According to DFT-r2SCAN, Ni replacing Fe in Fe2TiO5 (iron(III) titanate) (space group C2/c) (1 in 8) has a net spin magnetization integrated over the cell of 2 μ_B and a largest single-site spin moment (m_max) of 3.842 μ_B.
At the r2SCAN with HSE06 band edges level, the interface between crystalline HfMoC2 and amorphous HfO2, interfacial oxygen 2 nm⁻² (remark: a learned potential made the glass; doubtful) shows a Schottky barrier to the valence band of 4.089 eV.
According to DFT-HSE06, a (110) slab of TaAu5 (space group C2/m) (8.3 Å film) (remark: doubtful: it includes the strain energy of another functional's geometry) has a specific surface energy of 1.3 J m-2.
At the r2SCAN+rVV10 level, C8H7NO6 (space group P21/m) shows a mean atomic volume of 9 Å3/atom. When C8H7NO6 (P21/m) is measured, the volume is 9.98 Å³/atom (293 K, diffraction).
According to DFT-r2SCAN, CdMnGa4S8 (space group P-4) has a calculated E_g of 2.5 eV.
At the DFT-HSE06 level, the H-Y pair (H_i–Y_Al) in wurtzite aluminium nitride (remark: shallow levels aren't counted) shows a highest stable charge state of 1 e and a min. stable charge state of -1 e.
At the r2SCAN with HSE06 band edges level, Si replacing B in Al7BN8 (space group Cm) (in the growth that favours it most) shows a defect formation energy E^f for a mid-gap Fermi level of -2.48 eV.
At the r2SCAN+rVV10 level, the (001) surface of Ag2CdSnTe4 (space group I-42m) (ending in half a plane of Ag over 2 Te) shows an Ag surface-atom displacement along the outward normal, referenced to the slab center of -1.40 Å.
According to DFT-HSE06, Ba2ZnAsBi (space group P21/m) (-2% biaxial strain in the (010) plane) has a mean atomic volume of 35 Å3/atom.
At the DFT-r2SCAN level, La3Ni2Sn4 (space group C2/m) shows a mean atomic volume of 26 Å3/atom.
At the DFT-r2SCAN level, CaLaYAg (space group P4mm) shows a Ca 3d PDOS at E_F (states/eV/Ca atom) of 0.52, a La 5d PDOS at E_F (states/eV/La atom) of 1.25, a La 4f PDOS at E_F (states/eV/La atom) of 0.090, an Y 4d PDOS at E_F (states/eV/Y atom) of 0.87 and an Ag 4d PDOS at E_F (states/eV/Ag atom) of 0.053.
At the r2SCAN+rVV10 level, La2Cl5 (space group P21/m) (at 600 K) shows a cubic-to-harmonic force ratio in percent at classical thermal displacements of 28, a percentage contribution of four-phonon processes to the scattering of heat-carrying phonons of 12 and a coherence contribution to lattice thermal conductivity in percent of 15.
At the DFT-r2SCAN level, SrCa12Mg6 (space group R-3) shows a formation energy relative to the convex hull of 86 meV atom⁻¹, a cohesive energy of 1.93 eV/atom and a calculated density of 1.71 g cm⁻³.
According to PBEsol+SOC, CuC4N2H4Cl2 (space group C2/m) (at 1.5 GPa) has a largest single-site spin moment (m_max) of 0.511 μ_B and a magnitude of the largest atomic orbital magnetic moment of 0.019 μ_B.
At the r2SCAN+rVV10 level, the cubic TiN(100)/hexagonal Ti3Al(10-10) interface shows a work of separation of 3.25 J m-2, a shortest interfacial contact distance of 2.02 Å and a contact potential difference (CPD) of -0.685 eV.
According to DFT-r2SCAN, Zr12IrIn3 (space group P4/mmm) has an ε_2 at 0.5 eV excluding the intraband (Drude) term of 102, an ε_2 at 0.75 eV excluding the intraband (Drude) term of 67, an ε_2 at 1 eV excluding the intraband (Drude) term of 51, an ε_2 at 1.25 eV excluding the intraband (Drude) term of 38, an ε_2 at 1.5 eV excluding the intraband (Drude) term of 29 and an ε_2 at 2 eV excluding the intraband (Drude) term of 23.
At the GFN1-xTB (tight binding) level, Al2GaPAs2 (space group Imm2) (+2.25% shear strain between [100] and [001]) shows an E(ε) − E(0) of 1.478 meV atom⁻¹ and a τ of 0.950 GPa.
At the DFT-r2SCAN level, Sr2ScRh4Sb3 (space group P-4m2) shows an absorption cross section per unit volume of a small sphere in water from 400 to 700 nm of 17 μm²/μm³ and an absorption cross section per unit volume of a small sphere in water from 700 to 1350 nm of 7.6 μm²/μm³.
According to r2SCAN + spin-orbit coupling, Nb14FeIr (space group P4/mmm) has a local orbital moment on Ir for spin quantisation along the c axis of 0.004 μ_B.
According to DFT-PBEsol, Gd3GaO (space group Pm-3m) (-3.6% uniaxial strain along [001]) (remark: not the ground state; without LO-TO splitting) has a maximum zone-center phonon frequency (no LO-TO splitting) of 497 cm^-1.
At the PET-OMat-S (machine-learned potential) level, Cd8Mg2SeSTe8 (space group P1) (at 1.5 GPa) shows a mean atomic volume of 33 Å3/atom.
At the DFT-r2SCAN level, ScHfPt4Ga2 (space group P-6m2) shows an electronic density of states at the Fermi level N(E_F) of 0.45 per eV per atom.
According to DFT-r2SCAN, LaPdAu2 (space group Cmcm) has a mean atomic volume of 21 Å3/atom.
According to DFT-r2SCAN, MgB7 (space group Imma) has a G of 195 GPa, a Young's modulus E of 436 GPa, a lateral contraction ratio ν of 0.12, a calculated density of 2.64 g cm⁻³, a B of 189 GPa and a universal elastic anisotropy index of 0.15. In experiments on MgB7 (Imma), the density is 2.59 g/cm³ (MgAlB14 type, powder).
At the HSE06 + spin-orbit coupling level, electrons as charge carriers in rutile stannic oxide shows a Seebeck coefficient α for a doping density of 1e+18/cm³ at 600 K of -395 μV K⁻¹, a Seebeck coefficient α for a doping density of 1e+19/cm³ at 600 K of -206 μV K⁻¹ and a Seebeck coefficient α for a doping density of 1e+20/cm³ at 600 K of -66 μV K⁻¹.
According to r2SCAN+rVV10, Nb3Se2 (space group I4/mmm) (remark: metallic, and in good metals electrons carry most of the heat) has a charge-carrier thermal conductivity LσT at 300 K calculated with r²SCAN of 27 W/mK, a bulk modulus divided by modulus of rigidity of 1.65, a longitudinal acoustic velocity of 4.32 km/s, a S-wave velocity V_S of 2.50 km/s, a v_m of 2.77 km/s, a Debye temperature T_D of 306 K and a minimal lattice thermal conductivity (k_min) of 0.71 W/mK.
At the r2SCAN+U level, lukechangite-(Ce) (Na3Ce2(CO3)4F) (remark: has imaginary modes; without LO-TO splitting) shows a maximum zone-center phonon frequency (no LO-TO splitting) of 1494 cm^-1.
At the DFT-r2SCAN level, KAlF4 (space group P21/m) shows a m_e* of 0.58 mₑ.
At the r2SCAN+rVV10 level, hexagonal barium dibromide (space group P-62m) shows an rms vibrational amplitude of barium along a single axis at T = 298 K of 0.129 Å and an rms vibrational amplitude of bromine along a single axis at T = 298 K of 0.138 Å.
At the r2SCAN+rVV10 level, CsRbHfBr6 (space group P-31c) shows a formation energy relative to the convex hull of 102 meV atom⁻¹, a cohesive energy of 3.70 eV/atom, a calculated density of 3.95 g cm⁻³ and a SOC-corrected formation energy of -1.788 eV/atom.
According to DFT-r2SCAN, MgCaO2 (space group R-3m) (on the lattice of MgCdO2) has a static dielectric constant of 12.
At the HISS level, Sn2P2Se6 (space group P21/c) (on the r2SCAN+rVV10 structure) shows a calculated direct gap E_g^dir of 2.11 eV. In experiments on Sn2P2Se6 (P21/c), the band gap is 1.73 eV (single crystal).